DFT results

Cu2ZnSiSe4 in Pmn21, Pb substituting for Zn, 1 in 4
functional: DD-RSH-CAM
calculated largest E<sub>g</sub> near the Fermi energy: 2.118 eV
calculated ε(lowest unoccupied) − ε(highest occupied): 2.118 eV
expt.: undoped Cu2ZnSiSe4 (wurtz-stannite, Pmn21): band gap 2.2 eV (300 K, indirect)

Ag<sub>2</sub>CdSnTe<sub>4</sub> in I-42m, I at the Te position (ITe), 1 in 16
functional: HSE06
calculated largest E<sub>g</sub> near the Fermi energy: 0.394 eV
calculated ε(lowest unoccupied) − ε(highest occupied): 0.000 eV

LiH3Se2O6 in P1, neutral Se interstitial, 72-atom cell
functional: mBJ
calculated largest E<sub>g</sub> near the Fermi energy: 4.027 eV
calculated ε(lowest unoccupied) − ε(highest occupied): 4.027 eV
expt.: undoped LiH3Se2O6 (Pc): optical gap 4.9 eV (single crystal, 298 K, approximate value, optical absorption edge)

SnGe<sub>5</sub>Si<sub>8</sub> in Imm2
functional: GW (G₀W₀@r2SCAN)
calculated largest E<sub>g</sub> near the Fermi energy: 0.542 eV
calculated ε(lowest unoccupied) − ε(highest occupied): 0.542 eV

ordered CdIn<sub>1.5</sub>Al<sub>0.5</sub>O<sub>4</sub> in R-3m, Ge at the In position (GeIn), 1 in 6
functional: vdW-DF2
calculated largest E<sub>g</sub> near the Fermi energy: 1.083 eV
calculated ε(lowest unoccupied) − ε(highest occupied): 0.000 eV

KCu2BiCl6 in R-3
functional: DD-PBE0
calculated largest E<sub>g</sub> near the Fermi energy: 4.511 eV
calculated ε(lowest unoccupied) − ε(highest occupied): 4.511 eV

KRhTe<sub>2</sub> in R3m, Pt at the Rh position (PtRh), 1 in 7
functional: r2SCAN
calculated largest E<sub>g</sub> near the Fermi energy: 0.660 eV
calculated ε(lowest unoccupied) − ε(highest occupied): 0.000 eV

K<sub>2</sub>H<sub>2</sub>MnOF<sub>5</sub> in P2<sub>1</sub>/m
functional: HSE06
remark: not the ground state
calculated largest E<sub>g</sub> near the Fermi energy: 3.281 eV
calculated ε(lowest unoccupied) − ε(highest occupied): 3.281 eV
maximum atom-resolved spin moment: 3.466 Bohr magnetons

ordered CdSn<sub>0.5</sub>Si<sub>0.5</sub>O<sub>3</sub> in R3, neutral Cd-on-Sn antisite defect (CdSn), 40-atom cell
functional: HSE06
calculated largest E<sub>g</sub> near the Fermi energy: 1.711 eV
calculated ε(lowest unoccupied) − ε(highest occupied): 1.185 eV
M<sub>tot</sub> per cell: 2 Bohr magnetons
maximum atom-resolved spin moment: 0.293 Bohr magnetons

wolframite-type ScTaO<sub>4</sub>, H at the O position (HO) (next to 2 Sc and 1 Ta), 1 in 16
functional: r2SCAN+D3(BJ)
calculated largest E<sub>g</sub> near the Fermi energy: 3.642 eV
calculated ε(lowest unoccupied) − ε(highest occupied): 0.672 eV

rutile GeO<sub>2</sub>, Co at the Ge position (CoGe), 1 in 8
functional: HSE06
remark: doubtful
calculated largest E<sub>g</sub> near the Fermi energy: 1.736 eV
expt.: undoped GeO2 (rutile, P42/mnm): band gap 4.68 eV

Ba2AlNbO6 in Fm-3m, Mo substituting for Nb, 1 in 4
functional: r2SCAN+D3(BJ)-ATM
remark: doubtful: the run may have ended in a false, metastable or unconverged electronic or spin state
calculated largest E<sub>g</sub> near the Fermi energy: 2.348 eV
calculated ε(lowest unoccupied) − ε(highest occupied): 0.000 eV

ordered In<sub>0.75</sub>Al<sub>0.25</sub>P<sub>0.875</sub>Sb<sub>0.125</sub> in R3m, neutral Sb-on-In antisite defect (SbIn) (site 4 of 6), 48-atom cell
functional: LC-ωPBE
calculated largest E<sub>g</sub> near the Fermi energy: 4.427 eV
calculated ε(lowest unoccupied) − ε(highest occupied): 4.427 eV

ordered Cd<sub>0.5</sub>Zn<sub>0.5</sub>S<sub>0.75</sub>Se<sub>0.25</sub> in Fmm2
functional: r2SCAN+D3(BJ)-ATM
calculated largest E<sub>g</sub> near the Fermi energy: 1.744 eV
calculated ε(lowest unoccupied) − ε(highest occupied): 1.744 eV

ordered Sc<sub>0.5</sub>In<sub>0.25</sub>Al<sub>0.25</sub>N in Cmmm, Hf at the Sc position (HfSc), 1 in 8
functional: mBEEF
calculated largest E<sub>g</sub> near the Fermi energy: 1.415 eV
calculated ε(lowest unoccupied) − ε(highest occupied): 0.000 eV

BaGaBO<sub>3</sub>F<sub>2</sub> in P6<sub>3</sub>/m
functional: HSE06
calculated largest E<sub>g</sub> near the Fermi energy: 7.142 eV
calculated ε(lowest unoccupied) − ε(highest occupied): 7.142 eV

Rb3NaRu2O8 in P-3m1
functional: HSE06
calculated largest E<sub>g</sub> near the Fermi energy: 2.432 eV
calculated ε(lowest unoccupied) − ε(highest occupied): 2.432 eV
maximum atom-resolved spin moment: 0.935 Bohr magnetons

SbSI in C2/m, N at the S position (NS), 1 in 12
functional: rVV10
calculated largest E<sub>g</sub> near the Fermi energy: 1.274 eV
calculated ε(lowest unoccupied) − ε(highest occupied): 0.000 eV
expt.: undoped SbSI (paraelectric, Pnma): optical gap 1.95 eV (300 K, optical absorption edge)

zircon LuVO<sub>4</sub>
functional: vdW-DF2
calculated largest E<sub>g</sub> near the Fermi energy: 2.918 eV
calculated ε(lowest unoccupied) − ε(highest occupied): 2.918 eV
expt.: optical gap 3.76 eV (at an unstated temperature, by optical absorption, on a single crystal)

CsCdN<sub>3</sub>O<sub>6</sub> in R3
functional: HSE06
calculated largest E<sub>g</sub> near the Fermi energy: 4.316 eV
calculated ε(lowest unoccupied) − ε(highest occupied): 4.316 eV

K<sub>2</sub>B<sub>2</sub>S<sub>7</sub> in P-1
functional: r2SCAN
calculated largest E<sub>g</sub> near the Fermi energy: 2.892 eV
calculated ε(lowest unoccupied) − ε(highest occupied): 2.892 eV

ordered GaAs<sub>0.5</sub>Sb<sub>0.5</sub> in P1
functional: HSE06
calculated largest E<sub>g</sub> near the Fermi energy: 0.777 eV
calculated ε(lowest unoccupied) − ε(highest occupied): 0.777 eV
expt.: GaAs0.5Sb0.5 (alloy, F-43m): band gap 0.81 eV

HgO in C2/c
functional: HISS+SOC
calculated largest E<sub>g</sub> near the Fermi energy: 3.239 eV
calculated ε(lowest unoccupied) − ε(highest occupied): 3.239 eV
expt.: HgO (Pnma): band gap 1.9 eV (powder)

Sr<sub>2</sub>Ti<sub>3</sub>O<sub>8</sub> in C2/m, Sc at the Ti position (ScTi) (site 2 of 2), 1 in 6
functional: HSE06
calculated largest E<sub>g</sub> near the Fermi energy: 3.737 eV
calculated ε(lowest unoccupied) − ε(highest occupied): 0.000 eV
M<sub>tot</sub> per cell: 1 Bohr magnetons
maximum atom-resolved spin moment: 0.234 Bohr magnetons